{"formula": "Ca3Ir7B2", "sg": "R-3m", "xc": "DFT-r2SCAN", "computed band gap [eV]": 0.0}
{"formula": "antifluorite Mg2Sn", "sg": "Fm-3m", "xc": "DFT-r2SCAN", "zero point swelling [% of volume]": 0.64, "volume at 300 K [Å³/atom]": 26.15, "density at 300 K [g/cm³]": 3.54, "static bulk modulus [GPa]": 46, "bulk modulus at 0 K [GPa]": 45, "bulk modulus at 300 K [GPa]": 43, "observed": "volume 25.73 Å³/atom (diffraction), density 3.53 g/cm³ (antifluorite), bulk modulus 41.66 GPa (298 K, adiabatic)"}
{"formula": "Co5(TeO3)4Br2", "sg": "C2/c", "xc": "r2SCAN+U+rVV10 shifted to the HSE06 gap", "refractive index at long wavelengths": 2.08, "electronic permittivity": 4.34, "refractive index at 589 nm": 2.15, "birefringence at long wavelengths": 0.106, "birefringence at 589 nm": 0.127, "Abbe number": 21}
{"formula": "NaFe3(CO3)4", "sg": "R32", "xc": "r2SCAN+U", "net moment [μB/atom]": 0.0}
{"formula": "Ca4Ni2CuC5", "sg": "C2/m", "xc": "DFT-r2SCAN", "field gradient Vzz (Ni) [×10²¹ V/m²]": -5.44, "field gradient's asymmetry (Ni)": 0.94, "quadrupole coupling size (Ni) [MHz]": 21.3, "highest NQR line (Ni) [MHz]": 12.1, "field gradient Vzz (Cu) [×10²¹ V/m²]": 8.91, "field gradient's asymmetry (Cu)": 1}
{"formula": "VCoRuGa", "sg": "F-43m", "xc": "DFT-r2SCAN", "density [g/cm³]": 9.17, "energy above competing phases [meV/atom]": 57, "cohesive energy [eV/atom]": 5.01, "states at Fermi level [per eV per atom]": 0.50}
{"formula": "Cmcm InPO4(001) on a P63/mmc WSe2(0001) substrate", "xc": "r2SCAN+rVV10", "shortest distance across [Å]": 2.78}
{"formula": "AuAlSn", "sg": "P4/nmm", "xc": "DFT-r2SCAN", "plasma frequency [eV]": 7.98, "rms Fermi velocity [×10⁵ m/s]": 12.7, "resistivity times mean free path [×10⁻¹⁶ Ω m²]": 10.3, "lowest plasma frequency [eV]": 5.86, "highest plasma frequency [eV]": 8.85, "resistivity times mean free path along best axis [×10⁻¹⁶ Ω m²]": 8.71}
{"formula": "Mg5Bi", "sg": "R32", "xc": "DFT-r2SCAN", "states at Fermi level with spin-orbit coupling [per eV per atom]": 0.52}
{"formula": "KTiHF6", "sg": "P1", "xc": "DFT-r2SCAN", "electron density of states mass [m_e]": 33, "effective density of conduction states at 300 K [per cm³]": 4.8e+21, "distance to the next conduction band [eV]": 0.16, "hole mass [m_e]": 13, "hole density of states mass [m_e]": 17, "effective density of valence states at 300 K [per cm³]": 1.7e+21}
{"formula": "NiPtSi", "sg": "Pnma", "xc": "DFT-r2SCAN", "bulk modulus [GPa]": 219}
{"formula": "In4P2AsSb", "sg": "P3m1", "xc": "DFT-r2SCAN", "energy of formation [eV/atom]": -0.3}